Simulation summary

- monoclinic Zn2InAsO6 (space group #15): r2SCAN ratio of bulk to shear moduli (K/G) 2.75, longitudinal wave velocity 6.25 km/s, transverse speed of sound 3.09 km/s, Debye velocity 3.47 km/s, Debye characteristic temperature 460 K, minimum lattice contribution to the thermal conductivity 1.4 W/(m·K)
- monoclinic C10H10O2S2 (space group #15), under biaxial strain of +1.5% in the (010) plane: r2SCAN+D3(BJ) harmonic mean of the directional hole effective masses 3.485 mₑ, strain energy 0.410 meV/atom, average in-plane stress (tensile positive) 0.413 GPa
- orthorhombic Ba4Mn2O7 (space group #64): r2SCAN+U second-order elastic constant C11 170 GPa, second-order elastic constant C12 61.5 GPa, second-order elastic constant C13 66.6 GPa, second-order elastic constant C22 158 GPa, second-order elastic constant C23 52.5 GPa, second-order elastic constant C33 164 GPa
- chalcopyrite CuAlS2 (space group I-42d): r2SCAN+rVV10 with independent particles and HSE06's gap, at 589 nm Δn at 589 nm (for hν < direct E_g) 0.018, refractive index n at 589 nm (below the direct band gap) 2.48
- L10 PtMn, uniaxial ε_[001] = +1.6%, ε_⊥ = 0: PBEsol (remark: doubtful: the run may have ended in a false, metastable or unconverged electronic or spin state) electronic density of states near the Fermi level (within about 0.4 eV) 0.623 states/eV per atom, Γ-point frequency of the computational cell's topmost phonon branch 224.6 cm^-1, max. atomic spin moment m_s 3.541 Bohr magnetons; vs measured: unstrained PtMn (P4/mmm): ordered moment = 4.3 μB (powder, for Mn, 295 K, neutron diffraction)
- orthorhombic AgPO2F2 (space group #62), spin-paired calculation: r2SCAN+rVV10 density ρ 4.38 g/cm³, energy of cohesion 4.41 eV/atom
- monoclinic MoTa2Nb4 (space group #12), at 3 GPa: PBEsol electronic density of states near the Fermi level (within about 0.2 eV) 1.110 states/eV per atom
- Y2NiMnO6 (space group C2/m): r2SCAN+U second-order elastic constant C44 76.3 GPa, second-order elastic constant C55 88.2 GPa, second-order elastic constant C66 25.7 GPa, second-order elastic constant C15 -15.8 GPa, second-order elastic constant C25 -25.8 GPa, second-order elastic constant C35 -40.9 GPa
- rhombohedral Bi2SnSe4 (space group #166), free carriers (electrons): r2SCAN + spin-orbit coupling (remark: The undoped crystal's own electrons and holes change the coefficient by 10 μV/K or more up to 10¹⁸ per cm³ at 300 K, up to 10¹⁹ at 600 K and up to 10²⁰ at 900 K, and the second set's often at heavier doping and lower temperature too. Those values, of which some even have their sign reversed, hang on the gap, and on giving electrons and holes the same relaxation time. r2SCAN usually makes a gap too narrow. HSE06 gives these bands a gap of 0.20 eV) maximum S²σ/τ at 300 K for abs(S) ≥ 100 μV/K 1.6 ×10¹⁰ W/(m K² s), maximum S²σ/τ at 600 K for abs(S) ≥ 100 μV/K 4.0 ×10¹⁰ W/(m K² s)
- BiTeI/ZrSSe van der Waals heterostructure: r2SCAN+rVV10 binding energy per unit area 11.8 meV/Å², interlayer separation 3.55 Å, interfacial dipole shift -0.0969 eV
- orthorhombic Sr6BiSe4 (space group #63): r2SCAN+rVV10 D(E_F) 0.026 per eV per atom
- trigonal BiPd2Se3 (space group #164): r2SCAN σ_abs/V for a small spherical nanoparticle in water at λ = 400–700 nm 17 μm²/μm³, σ_abs/V for a small spherical nanoparticle in water at λ = 700–1350 nm 4.6 μm²/μm³
- monoclinic Mn3ReO6 (space group #14), (010) surface, t_film = 5.2 Å: HSE06 (remark: not the ground state) surface electron affinity (EA) 4.0 eV
- monoclinic Ce2Ru2Al2C (space group #12): PET-OMat-S (machine-learned potential) Hill shear modulus 38.22 GPa, Young's modulus (Voigt–Reuss–Hill average) 100.4 GPa, ν_H 0.313, longitudinal sound speed in the polycrystalline material 4.527 km/s, transverse elastic wave velocity in the polycrystal 2.362 km/s, θ_D^el 294.9 K
- monoclinic BaAg2TiF8 (space group #10), free carriers (electrons): HSE06 + spin-orbit coupling (remark: The electrons are so heavy that they may hop rather than move in bands, which the calculation assumes) max. power factor/τ (T = 300 K) 4.8 ×10¹⁰ W/(m K² s), max. power factor/τ (T = 600 K) 5.6 ×10¹⁰ W/(m K² s), max. power factor/τ (T = 900 K) 4.9 ×10¹⁰ W/(m K² s)
- cubic Ti3NiAl2O (space group #227), (100) surface, outermost layer half a plane of Ti, subsurface Ti: r2SCAN average surface energy 2.41 J m-2, half the trace of the mean surface stress tensor (tensile positive) 0.5 N/m
- tetragonal Zr2N (space group #141): r2SCAN compression modulus 169 GPa
- Y2Ni (space group C2/m): r2SCAN electric field gradient (EFG) V_zz at nickel nuclei -3.98 ×10²¹ V/m², (V_xx − V_yy)/V_zz at the Ni site 0.27, magnitude of the Ni quadrupole coupling constant 15.6 MHz, maximum nickel nuclear quadrupole resonance (NQR) frequency 7.89 MHz
- orthorhombic SnBrCl (space group #62): r2SCAN+rVV10 ratio of bulk to shear moduli (K/G) 1.59, longitudinal wave velocity 2.67 km/s, transverse speed of sound 1.56 km/s, Debye velocity 1.73 km/s, Debye characteristic temperature 169 K, minimum lattice contribution to the thermal conductivity 0.35 W/(m·K)
- monoclinic Na2MnNpCl8 (space group #10): r2SCAN+U+rVV10 saturation magnetization 0.30 T
- BaZrN2 (space group P4/nmm): HSE06 calculated minimum vertical gap between the valence and conduction bands 2.10 eV, calculated fundamental gap including spin–orbit effects 2.04 eV, density ρ 5.88 g/cm³, formation energy with respect to competing phases -135 meV/atom; vs measured: smallest direct gap = 1.99 eV (298 K, diffuse reflectance), band gap = 1.97 eV (polycrystal, optical absorption edge)
- Pb2WO5 (space group C2/m): G₀W₀@r2SCAN calculated electronic energy gap E_g in the G0W0 approximation 4.54 eV; vs measured: band gap = 3.9 eV (powder, UV/Vis reflectance absorption edge)
- orthorhombic K2NiAs2 (space group #63): r2SCAN+rVV10 averaged K self-IFC 31 N/m, averaged Ni self-IFC 125 N/m, averaged As self-IFC 123 N/m
- tetragonal Rb5AuO2S (space group #123): r2SCAN+rVV10 shifted to the HSE06 gap calculated absorption onset relative to the band gap 0.56 eV, direct-transition absorption onset at α = 10 × 10⁴ cm⁻¹ 3.86 eV, direct contribution to the absorption coefficient at 589 nm 0.00 per μm, η_max of an ideal 0.5 μm thick solar cell (direct transitions only) 3.0 %